Computed values

r2SCAN run on Rb₃CuO₂ in #14 finished: isochoric heat capacity (50 K) = 65.4 J/(mol K), isochoric heat capacity (100 K) = 103.8 J/(mol K), isochoric heat capacity (200 K) = 127.8 J/(mol K), isochoric heat capacity (298 K) = 137.4 J/(mol K), isochoric heat capacity (600 K) = 145.8 J/(mol K), isochoric heat capacity (1000 K) = 148.2 J/(mol K)
PBEsol+DMFT run on Ta₂FeSi₂ in #127 finished: electronic heat capacity coefficient γ = 2.415 mJ/(mol K²)
r2SCAN run on Sr₂Ni₂Ga₃ in #12 finished: energy above hull = 63 meV/atom, cohesive energy = 3.48 eV/atom, states at Fermi level = 0.43 per eV per atom, unenhanced Sommerfeld coefficient = 7.14 mJ/(mol K²), density = 5.92 g/cm³
PET-OMAD-S (machine-learned potential) run on zircon-type BNbO₄ finished: lowest optical phonon at the zone centre (negative if imaginary) = 140.4 cm⁻¹, mean linear thermal expansion coefficient at 300 K = 3.203 10⁻⁶/K, thermal expansion coefficient across the c axis at 300 K = 3.218 10⁻⁶/K, thermal expansion coefficient along the c axis at 300 K = 3.173 10⁻⁶/K, mean Grüneisen parameter at 300 K = 0.848, heat capacity at constant pressure at 300 K = 91.86 J/(mol K)
PBEsol, harmonic run on InAsSe in #62, element: In (remark: relaxed again to a volume 8% smaller than its try's) finished: zero-point energy by PBEsol = 24.4 meV per atom, vibrational entropy at 298 K by PBEsol = 123.6 J/(mol K), mean frequency of In's vibrations by PBEsol = 114 cm⁻¹, mean force constant of In by PBEsol = 122 N/m
PET-OMAD-S (machine-learned potential) run on 4H-SiC in #186, at 2.5 GPa finished: entropy at 298.15 K = 17.188 J/(mol K); vs experiment: SiC (6-layer polytype, P63mc) at ambient pressure: standard entropy = 16.5 J/(mol K) (298.15 K, evaluated compilation)
r2SCAN run on Sc₂Co₂In in #65 finished: energy above hull = 52 meV/atom, cohesive energy = 4.32 eV/atom, states at Fermi level = 0.41 per eV per atom, unenhanced Sommerfeld coefficient = 4.85 mJ/(mol K²), density = 6.08 g/cm³
r2SCAN+rVV10 run on amorphous arsenic-antimony-selenium (10 at.% As, 21 at.% Sb and 69 at.% Se) (remark: a learned potential made the glass) finished: vibrational entropy at 300 K = 5.34 k_B per atom, zero-point energy = 23.1 meV/atom
r2SCAN+rVV10 run on CrSnSe2 in P21/m finished: energy above hull = 75 meV/atom, cohesive energy = 3.72 eV/atom, states at Fermi level = 0.33 per eV per atom, unenhanced Sommerfeld coefficient = 3.12 mJ/(mol K²), density = 5.85 g/cm³, formation energy with spin-orbit coupling = -0.564 eV/atom
PBEsol+DMFT run on PtNi₇ in #187, +1% uniaxial strain along [11-20] finished: electronic heat capacity coefficient γ = 137.60 mJ/(mol K²)
r2SCAN run on Ca₂Au₁₅In₂ in #166 finished: energy above hull = 44 meV/atom, cohesive energy = 3.47 eV/atom, states at Fermi level = 0.37 per eV per atom, unenhanced Sommerfeld coefficient = 16.3 mJ/(mol K²), density = 14.21 g/cm³, formation energy with spin-orbit coupling = -0.305 eV/atom
r2SCAN run on τ-Co₂₃B₆ finished: isochoric heat capacity (50 K) = 90 J/(mol K), isochoric heat capacity (100 K) = 299 J/(mol K), isochoric heat capacity (200 K) = 525 J/(mol K), isochoric heat capacity (298 K) = 615 J/(mol K), isochoric heat capacity (600 K) = 693 J/(mol K), isochoric heat capacity (1000 K) = 710 J/(mol K)
r2SCAN run on AgGa in #166 finished: energy above hull = 43 meV/atom, cohesive energy = 2.82 eV/atom, states at Fermi level = 0.26 per eV per atom, unenhanced Sommerfeld coefficient = 1.20 mJ/(mol K²), density = 8.62 g/cm³
r2SCAN, harmonic run on Li₂MgHfO₄ in #115 finished: ratio of the lowest phonon gap's upper edge to its lower (1 if there is no gap) by r2SCAN = 1.13, zero-point energy by r2SCAN = 68.0 meV per atom, vibrational entropy at 298 K by r2SCAN = 136.0 J/(mol K)
r2SCAN run on Rh2NiAl in P4/mmm finished: energy above hull = 24 meV/atom, cohesive energy = 5.35 eV/atom, states at Fermi level = 0.88 per eV per atom, unenhanced Sommerfeld coefficient = 8.32 mJ/(mol K²), density = 9.47 g/cm³
r2SCAN run on Cu2CdSiSe4 in I-42m finished: vibrational entropy (50 K) = 44.8 J/(mol K), vibrational entropy (100 K) = 115.2 J/(mol K), vibrational entropy (200 K) = 222.4 J/(mol K), vibrational entropy (298 K) = 294.4 J/(mol K), vibrational entropy (600 K) = 428.8 J/(mol K), vibrational entropy (1000 K) = 529.6 J/(mol K)